| compound | space group | case | experiment | method | calculated band gap E_g [eV] |
|---|---|---|---|---|---|
| tetragonal ruthenium iridium silicide (Ru2IrSi3) | No. 123 | - | - | HSE06 | 0.00 |
| tetragonal yttrium scandium vanadium oxide (YScV2O8) | No. 119 | - | - | HSE06 | 4.31 |
| rock-salt calcium monoselenide | No. 225 | after r2SCAN+rVV10 structural relaxation | band gap = 3.85 eV (NaCl type, single crystal, 2 K, indirect, X conduction band to Gamma valence band) | DD-RSH-CAM with spin-orbit coupling | 3.46 |
| monoclinic IrSbSe | No. 14 | - | - | r2SCAN | 0.45 |
| trigonal Cd2SeS | No. 156 | (2+2) SL | - | HISS | 2.06 |
| monoclinic potassium protactinium plutonium telluride (K3PaPu2Te6) | No. 12 | - | - | HSE06 | 0.43 |
| tetragonal SnAl16Si7Se8 | No. 82 | - | - | r2SCANh | 1.67 |
| MnPtNi4 | Cmmm | - | - | r2SCAN | 0.00 |
| Ta3Mo5 | I4mm | (100) surface, 6.7 Å film | - | r2SCAN+SOC | 0.00 |
| orthorhombic VRb3Te2Se2 | No. 42 | - | - | r2SCAN+rVV10 | 1.10 |
| rhombohedral sodium niobium oxide (Na2Nb4O11) | No. 167 | - | Na2Nb4O11 (C2/c): band gap = 3.6 eV (powder) | HSE06 | 4.16 |
| tetragonal lead(II) molybdate (PbMoO4) | No. 141 | - | - | DD-PBE0 | 4.73 |
| C8H16CoO12 | P-1 | - | - | HSE06 | 2.87 |
| hexagonal MnIn2Al6 intermetallic | No. 190 | - | - | HSE06 | 0.00 |
| Rb2AgInCl6 | R-3 | - | - | HSE06 | 2.61 |
| monoclinic monostrontium ruthenate (SrRuO3) | No. 8 | - | SrRuO3 (phase not stated): band gap = 0 eV (metallic, no gap) | HSE06 | 1.17 |